Table 8. Electron affinity of some elements
Element	EA (eV)
neodymium (Nd)	0.097
europium (Eu)	0.12
gadolinium (Gd)	0.21
terbium (Tb)	0.13
dysprosium (Dy)	0.015
ytterbium (Yb)	unbound